| Crystal | Symmetry | Case | Theory | Volume [Å³ per atom] | lab value |
|---|---|---|---|---|---|
| Mn2O3 | Im-3, no. 204 | - | r²SCAN | 10 | Mn2O3 (Ia-3): volume 10.45 Å³/atom (diffraction) |
| NiF3 | P312, no. 149 | - | r²SCAN | 13 | - |
| LiZnP | F-43m | - | LDA | 15 | volume 16.08 Å³/atom (diffraction) |
| Ac2ZnO4 | P4/nmm, no. 129 | - | r²SCAN | 16 | - |
| Li2ZnO2 | Cm, no. 8 | - | HSE | 10 | - |
| ThFeSi | P4/nmm, no. 129 | - | r²SCAN | 19 | - |
| Zn2SiO4 | Fd-3m | - | rigid-ion Morse (force field) | 9 | Zn2SiO4 (R-3): volume 12.46 Å³/atom (diffraction) |
| zinc-blende ZnS | F-43m, no. 216 | (001) in-plane biaxial strain of -2% | Stillinger-Weber (force field) | 19 | unstrained ZnS (F-43m): volume 19.84 Å³/atom (diffraction) |
| MgGa2Ge2O8 | Cmce, no. 64 | - | HSE | 10 | - |
| MoVC2 | P-3m1 | - | r²SCAN | 10 | - |
| SrTiN2 | P4/nmm, no. 129 | - | HSE | 14 | - |
| LaNiZn | P-62m, no. 189 | - | r²SCAN | 20 | - |
| TlPb2Se2Cl | I4/mmm | - | r²SCAN | 31 | - |
| Nb2AlC MAX phase | P63/mmc, no. 194 | +1.2% uniaxial strain parallel to [0001] | GGA-PBEsol | 14 | - |
| Gd3Y2Pt2Ge | I-42m | - | r²SCAN | 25 | - |
| wurtzite CdTe | P63mc, no. 186 | - | GGA-PBE | 36 | CdTe (F-43m): volume 34.01 Å³/atom (diffraction) |
| Tl4SnSe2S2 | P-1, no. 2 | - | r2SCAN+rVV10 | 30 | - |
| Mn2Cl5 | P21, no. 4 | - | r2SCAN+U+rVV10 | 23 | - |
| Pb4AlSb3O13 | R3m, no. 160 | - | r²SCAN | 13 | - |
| LaSI | R-3m, no. 166 | - | HSE06+D3 | 33 | - |
| rock-salt TiN | Fm-3m, no. 225 | - | GFN1-xTB (tight binding) | 9 | volume 9.49 Å³/atom (diffraction) |
| YRh3C | Pm-3m, no. 221 | - | r²SCAN | 14 | - |
| Sr4OsO6Cl | P4/mmm | - | r2SCAN+rVV10 | 18 | - |
| fcc Ir | Fm-3m | -1.5% biaxial strain in the (001) plane | GGA-PBEsol | 14 | unstrained Ir (Fm-3m): volume 14.15 Å³/atom (diffraction) |